First-principles data

Formula; Symmetry; Case; Functional; Remark; Result; observed
orthorhombic RuGa₂ (111) grown on orthorhombic Si₂CN₄ (100); -; -; r2SCAN+rVV10 with HSE06 band edges; -; "valence offset (film less substrate) 2.31 eV; conduction offset (film less substrate) -2.86 eV"; -
CaCo₂AsP; I4mm; -; r2SCAN; -; site moments (Co) 0.77 μB; -
ordered Cd₀.₂Zn₀.₈S₀.₄Te₀.₆; Cm; -; r2SCAN+rVV10; doubtful; hole mass (harmonic mean over directions) 0.265 m_e; -
Na₂HCl; P4/mmm; -; MS0; -; volume 19.2 Å³/atom; -
magnesium sulfide MgS; R3m; -; r2SCAN; without LO-TO splitting; highest zone-center phonon 400 cm-1; MgS (Fm-3m): highest zone-centre phonon 240 cm⁻¹ (infrared spectroscopy)
TiRhAgAl; I-4m2; -; vdW-DF-cx; -; "density of states within about 0.2 eV of the Fermi level 0.842 states/eV per atom; mean Fermi velocity 2.515 10⁵ m/s"; -
iron aluminum germanide Fe₂AlGe; P4/mmm; (0 0 1) surface plane, a half-occupied layer of Fe termination above AlGe; r2SCAN; -; moment within spheres of topmost atoms (Fe) 2.67 μB; -
Ti₄PbSiN₂; P6̄m2; -; PBEsol; -; "elastic constant C33 272.0 GPa; elastic constant C44 99.00 GPa; Poisson's ratio (Hill average) 0.284; longitudinal speed of sound in a polycrystal 6.182 km/s; transverse speed of sound in a polycrystal 3.396 km/s; elastic Debye temperature 474.2 K"; -